Laboratory data

When YFeO3 (Pnma, Z = 4, powder XRD) is measured, the unit cell volume is 225 Å³.